When AlScSnZn (space group Pmmm) is calculated with LDA (remark: without LO-TO splitting), the maximum zone-center phonon frequency (no LO-TO splitting) is 310 1/cm.

We ran MACE-MPA-0 (machine-learned potential) on Cu2PbTe4Zn (space group Aem2) (remark: without LO-TO splitting) and found that its maximum zone-center phonon frequency (no LO-TO splitting) is 170 1/cm.

We ran HSE06 on MnGa2S2Se2 (space group P1) (remark: without LO-TO splitting) and found that its maximum zone-center phonon frequency (no LO-TO splitting) is 347 1/cm.

When AgO6Sb2 (space group C2/m) is calculated with r2SCAN (remark: has imaginary modes; without LO-TO splitting), the maximum zone-center phonon frequency (no LO-TO splitting) is 664 1/cm.

When CoO8S2 (space group C2/m) is calculated with r2SCAN+U+rVV10 (remark: without LO-TO splitting), the maximum zone-center phonon frequency (no LO-TO splitting) is 1314 1/cm.

We ran LDA on Ga4AsSb3 (space group I-42m) (remark: without LO-TO splitting) and found that its maximum zone-center phonon frequency (no LO-TO splitting) is 249 1/cm.

We ran r2SCAN on Ag3BiS3 (space group R3c) (remark: without LO-TO splitting) and found that its maximum zone-center phonon frequency (no LO-TO splitting) is 312 1/cm.

When K2SrCdSb2 (space group Pmc21) is calculated with r2SCAN+rVV10 (remark: without LO-TO splitting), the maximum zone-center phonon frequency (no LO-TO splitting) is 159 1/cm.

When CaGeSiZn2 (space group I-4m2) is calculated with PBEsol (remark: without LO-TO splitting), the maximum zone-center phonon frequency (no LO-TO splitting) is 247 1/cm.

When gray tin (Sn) is calculated with GFN1-xTB (tight binding) (remark: without LO-TO splitting), the maximum zone-center phonon frequency (no LO-TO splitting) is 214 1/cm. As measured, Sn (alpha-Sn, diamond structure, Fd-3m) has a highest zone-centre phonon of 197 cm⁻¹ (film, Raman spectroscopy).

When CsPbS4V (space group P21/m) is calculated with r2SCAN+rVV10 (remark: has imaginary modes; without LO-TO splitting), the maximum zone-center phonon frequency (no LO-TO splitting) is 499 1/cm.

When BC3Fe2 (space group Fmm2) is calculated with r2SCAN (remark: doubtful; without LO-TO splitting), the maximum zone-center phonon frequency (no LO-TO splitting) is 1266 1/cm.

We ran r2SCAN on Ba2Cu5LaS6 (space group C2/m) (remark: without LO-TO splitting) and found that its maximum zone-center phonon frequency (no LO-TO splitting) is 374 1/cm.

We ran r2SCAN+rVV10 on GeSn3Te4 (space group R3m) (remark: without LO-TO splitting) and found that its maximum zone-center phonon frequency (no LO-TO splitting) is 135 1/cm.

We ran PBEsol on Al2CoCuNi (space group P3m1) (remark: without LO-TO splitting) and found that its maximum zone-center phonon frequency (no LO-TO splitting) is 406 1/cm.

When Cd2STe (space group R3m) is calculated with Stillinger-Weber (force field) (remark: without LO-TO splitting), the maximum zone-center phonon frequency (no LO-TO splitting) is 347 1/cm.